When GaAl2PAs2 (I-4m2) (-1% uniaxial strain along [001]) is calculated with DFT (r2SCAN), the calculated E_gap is 1.76 eV.
When Pt₂ZrAl (P6₃/mmc) is calculated with DFT-PBEsol, the calculated E_gap is 0.00 eV.
We ran MS0 on NiAuAgIn2 (P3m1) (-3% uniaxial strain along [11-20], other dimensions held) and found that its calculated E_gap is 0.00 eV.
We ran PBEsol+D3(BJ) on ordered BePbP₁.₅Sb₀.₅ (C2) and found that its calculated E_gap is 0.00 eV.
We ran hybrid DFT (HSE06) on KTlIn2Te4 (I422) and found that its calculated E_gap is 1.86 eV.
Experiment gives SiO2 (phase not stated) a band gap of 9.0 eV (300 K). When SiO2 (Pm-3m) is calculated with r²SCAN0, the calculated E_gap is 8.59 eV.
We ran hybrid DFT (HSE06) on K₆TlF₁₂ (R3̄) and found that its calculated E_gap is 3.15 eV.
When RbIrCdH₆ (P312) is calculated with hybrid DFT (HSE06), the calculated E_gap is 3.86 eV.
We ran DFT (LDA) on HgP2 (Pna21) and found that its calculated E_gap is 1.05 eV.
We ran hybrid DFT (HSE06) on Cu₂ZrSn₂S₅ (C2/m) and found that its calculated E_gap is 0.73 eV.
When Hf(CN₂)₂ (Fddd) is calculated with hybrid DFT (HSE06), the calculated E_gap is 3.62 eV.
Experimentally, Na2In2GeS6 (Cc) has a band gap of 3.17 eV (powder, 298 K, UV-vis diffuse reflectance). We ran G0W0@PBE on Na₂In₂GeS₆ (Cc) (geometry optimized at the r²SCAN+rVV10 level) and found that its calculated E_gap is 3.74 eV.
When ordered ZnS₀.₇₅Se₀.₂₅ (R3m) is calculated with MN15, the calculated E_gap is 4.10 eV.
In experiments on Y2Ti2O5S2 (I4/mmm), the band gap is 1.9 eV. When Y2Ti2O5S2 (I4/mmm) is calculated with hybrid DFT (HSE06), the calculated E_gap is 1.96 eV.
When Mn₃Ni₅ (Cmmm) (uniaxially strained by +2% along [010], zero transverse strain) is calculated with SOGGA, the calculated E_gap is 0.00 eV.
When RbNiP (P4/nmm) is calculated with r²SCAN+rVV10, the calculated E_gap is 0.00 eV.
When C8H24Cl4N2Pb (Cmc21) is calculated with hybrid DFT (HSE06), the calculated E_gap is 4.03 eV.
When Cu₂MnSiSSe₃ (Cm) (lattice parameters set to Cu₂CdSiSSe₃ values) is calculated with PBEsol+DMFT, the calculated E_gap is 1.48 eV.
We ran evGW0@r²SCAN on ordered Sn₀.₂₅Si₀.₇₅ (P4̄m2) (uniaxially strained by -1.5% along [100]) and found that its calculated E_gap is 0.61 eV.
We ran DFT (r2SCAN) on Ba₇In₄ (P6̄m2) and found that its calculated E_gap is 0.00 eV.
When unstrained BaMgBiF (LaOAgS-type (1111) tetragonal, P4/nmm) is measured, the band gap is 0.9 eV (powder, diffuse reflectance). When BaMgBiF (P4/nmm) (biaxially strained by +2% in the (001) plane, cell otherwise fixed) is calculated with hybrid DFT (HSE06), the calculated E_gap is 1.52 eV.
When BaB2C2 (I4/mcm) is calculated with DD-r²SCANH with spin-orbit coupling, the calculated E_gap is 0.42 eV.
When ordered WSe₁.₅S₀.₅ (P6̄m2) is calculated with GW (G0W0@r²SCAN), the calculated E_gap is 0.97 eV.
When VO (R3̄m) is calculated with hybrid DFT (HSE06), the calculated E_gap is 0.00 eV.
When Fe₂CoNi₃Pt₃ (C2) is calculated with DFT (r2SCAN), the calculated E_gap is 0.00 eV.
When Ca2Ir3As4 (P4mm) (+0.75% uniaxial strain along [001]) is calculated with TM, the calculated E_gap is 0.00 eV.
We ran HISS on Cu₃Sn₂Bi (P6₃/mmc) and found that its calculated E_gap is 0.00 eV.
When AuBF₅ (P4/n) is calculated with r²SCAN+D3(BJ)-ATM+SOC (remark: doubtful: a missing or small moment may come from starting with too little spin, or none), the calculated E_gap is 0.00 eV.
We ran hybrid DFT (HSE06) on Rb₂U₃S₆ (C2/m) and found that its calculated E_gap is 0.32 eV.
We ran DFT-PBEsol on NiCo₂SiGe (P6̄m2) (under 3 GPa) and found that its calculated E_gap is 0.00 eV.
When Nb₂Mo₃N₅ (P6̄m2) (lattice parameters set to W₂Mo₃N₅ values) is calculated with DFT-PBEsol, the calculated E_gap is 0.00 eV.
When K₄Sc₃US₈ (R3̄m) is calculated with hybrid DFT (HSE06), the calculated E_gap is 0.46 eV.